* AlC3V4 MAX phase: r2SCAN meta-GGA density 5.33 g/cm³, energy above competing phases 13 meV/atom, cohesive energy 6.25 eV/atom, states at Fermi level 0.39 per eV per atom [measured: density = 5.16 g/cm³ (theoretical density from lattice parameters)]
* CRe2W [P3m1]: r2SCAN meta-GGA density 18.64 g/cm³, cohesive energy 7.67 eV/atom, states at Fermi level 0.47 per eV per atom
* AlInP2 [P-4m2], +2.4% biaxial strain in the (100) plane: PBE+D3(BJ) hole mass (harmonic mean over directions) 0.252 m_e, energy relative to the unstrained cell 12.10 meV/atom, mean in-plane stress, positive in tension 3.449 GPa
* Ca2F2O [P-3m1]: r2SCAN meta-GGA volume 14 Å³/atom
* BiLiS2 [P4/nmm]: r2SCAN+rVV10 theoretical band gap 0.9 eV
* ClHSr [P4/nmm]: optB86b-vdW formation energy -1.8 eV/atom
* AgAsCl6K2 [Fm-3m]: HSE06 hybrid DFT formation energy -1.2 eV/atom
* CHf2N [R-3m]: DFT (PBEsol) resistivity at 300 K 10 μΩ cm
* LaOPZn [P4/nmm], temperature: 300: Boltzmann equation in PET-MAD (on a structure that the potential relaxed and DFT didn't) mean lattice thermal conductivity at 300 K by the Boltzmann equation in a learned potential 8.10 W/(m K), lattice thermal conductivity in its best direction at 300 K by the Boltzmann equation in a learned potential 10.50 W/(m K), lattice thermal conductivity in its worst direction at 300 K by the Boltzmann equation in a learned potential 3.30 W/(m K), ratio of the best direction's lattice thermal conductivity to the worst's at 300 K by the Boltzmann equation in a learned potential 3.23, mean lattice thermal conductivity with one isotope of each element at 300 K by the Boltzmann equation in a learned potential 8.20 W/(m K), mean width of the phonons, as a share of their frequency, at 300 K by the Boltzmann equation in a learned potential 1.8 %
* Hf3N2S [R-3m]: r2SCAN meta-GGA density 12.28 g/cm³, cohesive energy 6.99 eV/atom, states at Fermi level 0.095 per eV per atom
* Rb3Au3Sb2 [R-3m]: GW (G₀W₀@r2SCAN) theoretical band gap 1.8 eV
* bcc Ba, +1.2% uniaxial strain along [111]: r2SCAN meta-GGA volume 66 Å³/atom [measured: unstrained Ba (Im-3m): volume = 63.44 Å³/atom (300 K, diffraction)]